Computed values

MoFeSi (F-43m)
functional: r2SCAN
Fe–Si nearest-neighbor distance: 2.38 Å
Mo–Fe nearest-neighbor distance: 2.38 Å

orthorhombic Ni₈PtGe₂ (Immm, orthorhombic)
functional: r2SCAN
Ni 3d contribution to N(E_F) in states per eV per Ni atom: 0.90
Pt 5d contribution to N(E_F) in states per eV per Pt atom: 1.16
Ge 4s contribution to N(E_F) in states per eV per Ge atom: 0.058
Ge 4p contribution to N(E_F) in states per eV per Ge atom: 0.18

InGaZnO4 (P2/m), Hf on In's site next to Hf on In's site, an ordered alloy
functional: HSE06
binding energy for (Hf_In–Hf_In)⁺² from Hf_In⁺¹ + Hf_In⁺¹ (energy cost of separating the pair): 0.04 eV

triclinic ZrVTe₄ (P-1, triclinic)
functional: r2SCAN+rVV10
heat of formation: -0.65 eV atom⁻¹

tetragonal V₂CrCo (P4/mmm, tetragonal)
functional: r2SCAN
11 component of the elastic stiffness tensor in Voigt notation: 318 GPa
12 component of the elastic stiffness tensor in Voigt notation: 123 GPa
13 component of the elastic stiffness tensor in Voigt notation: 91.7 GPa
33 component of the elastic stiffness tensor in Voigt notation: 312 GPa
44 component of the elastic stiffness tensor in Voigt notation: 83.4 GPa
66 component of the elastic stiffness tensor in Voigt notation: 103 GPa

orthorhombic HoCoSn (Pnma, orthorhombic)
functional: r2SCAN
elastic shear modulus: 51.0 GPa
Young modulus: 126 GPa
Poisson's ratio ν: 0.24
density ρ: 9.19 g cm⁻³
hydrostatic bulk modulus: 78.6 GPa
universal elastic anisotropy index: 0.24

tetragonal BaVMnP₂ (I-4m2, tetragonal), -2.25% biaxial strain in the (001) plane, other dimensions held
functional: PBEsol+DMFT
largest paramagnetic-state d-shell local moment at long times: 1.383 μB
maximum equal-time d-shell moment: 2.341 μB
quasiparticle mass renormalization: 2.648

tungsten(110)/indium tantalate (010) (wolframite type) stack
functional: r2SCAN+rVV10
metal–substrate distance: 1.89 Å

monoclinic Ba₃Sr₂Au₂ (C2/m, monoclinic)
functional: r2SCAN
average partial charge on barium by Bader partitioning: 0.88 e
average partial charge on strontium by Bader partitioning: 0.63 e
average partial charge on gold by Bader partitioning: -1.95 e

monoclinic Cu₅In₂S₇ (C2, monoclinic)
functional: r2SCAN
centre of gravity of the occupied S 3p states with respect to the Fermi energy: -3.58 eV

EuAg2Te2 (P-3m1)
functional: r2SCAN+rVV10
electric field gradient V_zz at Ag: -0.32 ×10²¹ V/m²
η of the EFG at Ag: 0.00
electric field gradient V_zz at Eu: 1.03 ×10²¹ V/m²
η of the EFG at Eu: 0.00
modulus of the europium nuclear quadrupole coupling e²Qq/h: 22.5 MHz
highest NQR transition frequency for Eu: 6.74 MHz

La5ZnTe4 (I4/m)
functional: r2SCAN+rVV10
average atomic basin volume of lanthanum from Bader analysis: 25.3 Å3
average atomic basin volume of zinc from Bader analysis: 36.8 Å3
average atomic basin volume of tellurium from Bader analysis: 42.1 Å3

orthorhombic potassium thioantimonate, hole carriers
functional: r2SCAN with spin–orbit coupling
Seebeck coefficient at 600 K and a carrier concentration of 1e+18 cm⁻³: 733 uV/K
Seebeck coefficient at 600 K and a carrier concentration of 1e+19 cm⁻³: 535 uV/K
Seebeck coefficient at 600 K and a carrier concentration of 1e+20 cm⁻³: 339 uV/K
Seebeck coefficient at 600 K and a carrier concentration of 1e+21 cm⁻³: 154 uV/K

monoclinic hafnium oxide (P2₁/c, monoclinic), calcium atom occupying a hafnium lattice site next to a tantalum atom occupying a hafnium lattice site (Ca_Hf–Ta_Hf)
functional: HSE06
remark: the host may rearrange around Ca_Hf–Ta_Hf(+1); shallow levels aren't counted
highest stable charge state q_max: 1 e

tetragonal TiMnRh₂ (P4/mmm, tetragonal)
functional: SevenNet-l3i5 (machine-learned potential)
G_VRH: 42.99 GPa
Young's modulus (Voigt–Reuss–Hill average): 121.1 GPa
C11: 259.1 GPa
C12: 212.8 GPa
C13: 201.3 GPa
C33: 249.8 GPa

orthorhombic Ga₃BP₄ (Pmm2, orthorhombic)
functional: PET-OMAD-S (machine-learned potential)
bulk modulus B: 93 GPa

Li2Mn3O7 (P-1)
functional: HSE06
largest magnitude of the magnetisation integrated over one Mn-centred atomic sphere: 2.61 μB

trigonal ordered Cd₀.₂₅Zn₀.₇₅S (P3m1, trigonal)
functional: HSE06
maximum directional lattice thermal conductivity κ_lat at T = 300 K (BTE with HSE06 force constants): 14.38 W/mK

monoclinic Li₄TlSbO₆ (C2/m, monoclinic)
functional: HSE06
computed smallest direct band-gap energy E_g,dir: 3.15 eV
computed band gap including spin-orbit coupling: 2.80 eV
computed lowest direct energy gap with spin–orbit effects: 3.14 eV

Sr2SbH (P4/nmm), at 300 K
functional: r2SCAN+rVV10
κ_lat: 4.2 W/mK
lattice contribution to thermal conductivity in the isotopically pure limit: 4.3 W/mK
lattice thermal conductivity of a polycrystal with 100 nm grains: 3.4 W/mK
lattice thermal diffusivity α_L: 3.4 mm²/s
isochoric heat capacity per unit volume: 1.25 MJ/(m³ K)
heat-capacity-weighted anharmonic phonon linewidth as a percentage of frequency: 1.2

monoclinic VHI₄ (C2/c, monoclinic)
functional: r2SCAN+U+rVV10
heat of formation: -0.33 eV atom⁻¹

orthorhombic NaGe₃P₃ (Pmc2₁, orthorhombic)
functional: r2SCAN
m*_DOS (electrons): 0.40 m_e
effective DOS N_c (T = 300 K): 6.5e+18 cm⁻³
energy distance from the lowest conduction band to the next: 0.58 eV
hole eff. mass: 0.94 m_e
hole DOS effective mass: 2.2 m_e
effective density of states at the valence band edge at 300 K: 8.1e+19 cm⁻³

monoclinic nickel trifluoride (C2, monoclinic)
functional: r2SCAN+U
volume: 11.2 Å^3/atom

chalcostibite copper antimony disulfide
functional: r2SCAN
volume: 21.0 Å^3/atom
measured: volume 20.69 Å³/atom (diffraction)

tetragonal Cs₂PaIBr₅ (I4mm, tetragonal)
functional: r2SCAN+rVV10
Cs 5p electron count per atom (filled states): 6.0
centre of gravity of the occupied Cs 5p states with respect to the top of the valence band: -8.92 eV
Pa 6d electron count per atom (filled states): 2.3
Pa 5f electron count per atom (filled states): 1.9
centre of gravity of the occupied Pa 5f states with respect to the top of the valence band: -1.28 eV
I 5p electron count per atom (filled states): 5.3

tetragonal La₂Ir₃AuAs₄ (P-4m2, tetragonal)
functional: r2SCAN
net spin moment with SOC: 0.21 μB per formula unit

orthorhombic BaSn₄ (Cmcm, orthorhombic)
functional: r2SCAN
average partial charge on barium by Bader partitioning: 1.16 e
average partial charge on tin by Bader partitioning: -0.29 e

monoclinic CuAu₈Ge₂ (C2/m, monoclinic)
functional: r2SCAN
reflectance at a wavelength of 450 nm: 61 %
reflectance at a wavelength of 550 nm: 66 %
reflectance at a wavelength of 633 nm: 69 %
reflectance at a wavelength of 650 nm: 69 %

KNbS2 (P63/mmc), at 600 K
functional: r2SCAN
κ_lat: 5.6 W/mK
lattice contribution to thermal conductivity in the isotopically pure limit: 5.6 W/mK
lattice thermal conductivity of a polycrystal with 100 nm grains: 4.3 W/mK
lattice thermal diffusivity α_L: 2.8 mm²/s
isochoric heat capacity per unit volume: 1.99 MJ/(m³ K)
heat-capacity-weighted anharmonic phonon linewidth as a percentage of frequency: 1.7

trigonal GaGeSb (P-3m1, trigonal)
functional: r2SCAN+rVV10
opaque-surface solar absorptance α_sol: 58 %
luminous transmittance of a 10 nm thick film: 28 %
bandwidth of hyperbolic dispersion: 0.00 eV
mean interband ε″ (800–2500 nm): 5.4

monoclinic Au₂ZnSn (P2₁/m, monoclinic)
functional: r2SCAN
volume: 19.2 Å^3/atom

KSiB3 (R-3m)
functional: r2SCAN+rVV10
computed smallest direct band-gap energy E_g,dir: 2.69 eV